DFT results

formula  space group  case  method  volume [Å³/atom]  observed
chalcopyrite AgGaTe₂  -  under an applied pressure of 1 GPa  HSE06  30  AgGaTe2 (I-42d) at ambient pressure: volume = 29.51 Å³/atom (diffraction)
LuZr₃  No. 25  -  r2SCAN  25  -
Cs₂MgSe₂  No. 72  -  r2SCAN+rVV10  37  -
2H-GaP  -  ε_[112̄0] = +1.6%, uniaxial  GFN1-xTB (tight binding)  23  unstrained GaP (F-43m): volume = 20.24 Å³/atom (diffraction)
AgCoMg₂  No. 123  -  PET-OMAD-S (machine-learned potential)  15  -
tetragonal BFe₂  No. 140  -  PBEsol  9  volume = 9.24 Å³/atom (diffraction)
CuIn₄Ni  No. 97  -  r2SCAN  19  -
AgF₈LaSr₂  No. 139  -  r2SCAN+D3(BJ)-ATM  16  -
CaLaZn₄  No. 71  -  r2SCAN  22  -
N₂NbV  No. 43  -  r2SCAN  10  -
GaGeV₄  No. 123  -  LDA  13  -
Cs2Pb2(CO3)TeF2  P-6m2  -  r2SCAN  23  -
MoPd₄  No. 87  biaxially strained by +1% in the (001) plane  HSE06  15  -
CaNb₂O₆  No. 60  -  HSE06  13  volume = 12.41 Å³/atom (diffraction)
Pt₂ScSn  No. 194  -  r2SCAN  19  Pt2ScSn (Fm-3m): volume = 17.28 Å³/atom (diffraction)
ILaO  No. 129  -  r2SCAN+rVV10  26  volume = 26.12 Å³/atom (diffraction)